{"compound": "Hf3NbC4", "space_group": "#221", "method": "PBE", "formation energy from the elements [eV per atom]": -0.9}
{"compound": "P2O3S2", "space_group": "#34", "experiment": "P2O3S2 (I-4c2): volume = 19.88 Å³/atom (diffraction)", "method": "r2SCAN+rVV10", "volume per atom [Å3/atom]": 18}
{"compound": "K2S3O10", "space_group": "#5", "method": "r2SCAN+rVV10", "volume per atom [Å3/atom]": 16}
{"compound": "Ba4Mg3Ge20", "space_group": "#223", "method": "r2SCAN", "minimum optical vibrational frequency [1/cm]": 23, "maximum phonon frequency ω_max at the Gamma point (no NAC) [1/cm]": 300, "frequency of Ba vibrating in phase with its periodic images [1/cm]": 60}
{"compound": "TiMoN", "space_group": "P3m1", "method": "PBE", "volume per atom [Å3/atom]": 12}
{"compound": "SrAlGe", "space_group": "#187", "system": "(11-20) facet, t_film = 10.8 Å", "method": "PBE", "near-Fermi-level density of states (DOS, window half-width ≈ 0.2 eV) [states/eV per atom]": 0.424}
{"compound": "NbRh3", "space_group": "#221", "method": "PBE+SOC", "near-Fermi-level density of states (DOS, window half-width ≈ 0.2 eV) [states/eV per atom]": 0.602, "Fermi-surface average of vF [10⁵ m/s]": 4.981}
{"compound": "cubic Rb3Sb", "space_group": "Fm-3m", "method": "PBEsol", "min. optical phonon freq. at Γ (imag. as negative) [1/cm]": 44.37, "birefringence (ne − no)": 0.000}